With DFT-r2SCAN, we obtain for YScO3 [Pnma] a density of 4.93 g/cm³, an energy above competing phases of 15 meV/atom and a cohesive energy of 7.19 eV/atom. When YScO3 (Pnma) is measured, the density is 4.931 g/cm³ (perovskite, from unit-cell volume).

Calculations on As on Si's site in SiS2 [P21/c] with DFT-HSE06 yield a transition level above valence band (+1/0) of 1.82 eV, a transition level below conduction band (+1/0) of 2.26 eV, a transition level above valence band (0/-1) of 2.17 eV and a transition level below conduction band (0/-1) of 1.91 eV.

With PET-OMat-S (machine-learned potential), we obtain for LaPd3Au2 [P6/mmm] a shear modulus (Hill average) of 45.46 GPa, a Young's modulus (Hill average) of 121.0 GPa, an elastic constant C11 of 178.4 GPa, an elastic constant C12 of 91.18 GPa, an elastic constant C13 of 76.07 GPa and an elastic constant C33 of 231.3 GPa.

With PET-MAD-S 1.6 (machine-learned potential), we obtain for Hg2NCl [P63/mmc] a bulk modulus of 57 GPa.

Calculations on La₁₀Ga₃Ge₃ (lanthanum gallium germanide) [P6̄2m] with DFT-r2SCAN yield a resistivity times mean free path along worst axis of 59.0 ×10⁻¹⁶ Ω m² and a spin polarisation of current of -46 %.

With optB88-vdW, we obtain for ZrAuCd2 [P4/mmm] a lowest optical phonon at the zone centre (negative if imaginary) of 60.02 cm⁻¹.

Calculations on K4Mg2SiAs4 [I-42m] with r2SCAN+rVV10 yield a volume of 27 Å³ per atom.

Calculations on intermetallic Fe₂CoAl₈ [C2/m] with DFT-r2SCAN yield a largest spin moment within a sphere of 1.30 μB.

Calculations on BaGeS₂O₈ [R3̄m] with MACE-MPA-0 (machine-learned potential) yield a bulk modulus of 54 GPa.

With DFT-HSE06, we obtain for C₄₀H₂₈O₂P₂ [P1̄] a computed least direct gap of 2.99 eV and a computed band gap with spin-orbit coupling of 2.99 eV.

With DFT-r2SCAN, we obtain for a (0 1 0)-oriented surface of ZrB (zirconium boride) [Cmcm] (remark: on (010), next to Zr) a barrier to splitting adsorbed NH3 in r2SCAN of 0.78 eV and a transition-state energy for splitting NH3 in r2SCAN of -0.218 eV.

With DFT-PBEsol, we obtain for Zn5S3Se2 [R3m] (-0.75% uniaxial strain along [0001]) a hole mass (harmonic mean over directions) of 0.354 m_e, an energy relative to the unstrained cell of 0.468 meV/atom and a uniaxial stress, positive in tension of -0.852 GPa.

With DFT-r2SCAN, we obtain for intermetallic Y₃CuAg [Cmcm] (remark: metallic, and in good metals electrons carry most of the heat) a bulk over shear modulus of 1.88, a longitudinal sound speed of 4.24 km/s, a transverse sound speed of 2.37 km/s, a mean sound speed of 2.64 km/s, a Debye temperature of 270 K and a minimum lattice thermal conductivity of 0.59 W/(m K).

With DFT-r2SCAN, we obtain for Fe2Pd4Cu3 [C2/m] a volume of 13 Å³ per atom.

With HSE12, we obtain for intermetallic FeCo₄Ni₈ [C2/m] (at 6 GPa) a computed band gap of 0.0 eV.

With DD-RSH-CAM, we obtain for a substitutional S impurity at the O site in C₂₀H₁₄O₂ [P1̄] (remark: further charges may be stable) a transition level above valence band (+1/0) of 0.94 eV and a transition level below conduction band (+1/0) of 4.01 eV.

Calculations on C₁₃H₁₄N₂O₄ [P1̄] with r2SCAN+rVV10 yield a mean Bader charge (C) of 0.35 e, a mean Bader charge (H) of 0.13 e, a mean Bader charge (O) of -1.10 e and a mean Bader charge (N) of -0.99 e.

Calculations on 2H delafossite AlCuO₂ with r2SCAN+rVV10 yield an electrons' distance to the next band at their edge of 1.59 eV, a holes' least distance to the next band, among the states near their edge of 0.00 eV, a hole mass in the lightest direction of 2.68 mₑ, a hole mass in the heaviest direction of 6.93 mₑ, a distance from the holes' edge to the other spin's of 0.00 eV and a holes' distance to the next band at their edge of 0.00 eV. As measured, AlCuO2 (delafossite 3R, R-3m) has a hole mass of 0.6 m_e (single crystal, in the basal plane, 300 K, ARPES).

With DFT-r2SCAN, we obtain for intermetallic Ca₂Cu₃Ga₄Al [P4̄m2] a unscreened plasma energy of free electrons of 6.02 eV, a least unscreened plasma energy over polarisations of 5.13 eV, a lowest plasmon of 13.43 eV, a plasmonic quality −ε1/ε2 at 633 nm of 0.54, a sunlight absorbed by an opaque piece of 31 % and a daylight through a 10 nm film of 31 %.

With a hybrid's calculation of manganese's light (HSE06 ΔSCF on r2SCAN+U's structure, scaled to measurement), we obtain for Cd₄B₆O₁₃ [I4̄3m] an energy of Mn²⁺'s emission of 2.27 eV.

Calculations on Hf₃ScNi₃TlTe₈ [Pm] with DFT-HSE06 yield a computed band gap of 0.7 eV.

Calculations on Fr2NaYbCl6 [Fm-3m] with r2SCAN+rVV10 yield a computed least direct gap of 0.75 eV and a computed band gap with spin-orbit coupling of 0.63 eV.

With DFT-r2SCAN, we obtain for 1T-PdSe2 [P-3m1] (remark: without LO-TO splitting) a top optical phonon of 231 cm⁻¹. As measured, PdSe2 (orthorhombic puckered pentagonal layered, Pbca) has a highest zone-centre phonon of 271.5 cm⁻¹ (300 K, Raman).

With DFT-r2SCAN, we obtain for Ca₂W₂N₅ (calcium tungsten nitride) [C2/m] a colour CIELAB (L*) of 56, a colour CIELAB (a*) of 7, a colour CIELAB (b*) of -1 and a colour CIELAB (C*) of 7.

With DFT-r2SCAN, we obtain for KTcS₂O₈ [R3̄] a mean electron mass of 10.00 electron masses.

Calculations on V₂O₂BrCl [Pmm2] with r2SCAN+U+rVV10 yield a net moment of 0.0 μB per atom.

With OFR2, we obtain for intermetallic CoNiCu [I4mm] an energy of formation of 0.1 eV per atom.

Calculations on fct PtFe (double counting: fixed, bands: pbesol, kelvin: 600) with PBEsol+DMFT at 600 K with a fixed double counting, paramagnetic yield a paramagnet's gap by DMFT of 0.0 eV, a paramagnet's largest lasting local moment along one axis by DMFT of 2.66 μB and a largest instantaneous local moment along one axis by DMFT of 2.87 μB.

With DFT-r2SCAN, we obtain for intermetallic Ti₄CrIr₃ [P4/mmm] a mean spins within spheres (Cr) of 0.99 μB.

With DFT-HSE06, we obtain for Al₃Ga₂SeI₉ [P1] a computed band gap of 4.0 eV.

With BLYP, we obtain for Sb3InTe6 [R3m] a density of states within about 0.2 eV of the Fermi level of 0.054 states/eV per atom.

Calculations on Sn₂PSe [R3̄m] with DFT-r2SCAN yield a permittivity at 633 nm (ε1) of 15 and a permittivity at 633 nm (ε2) of 48.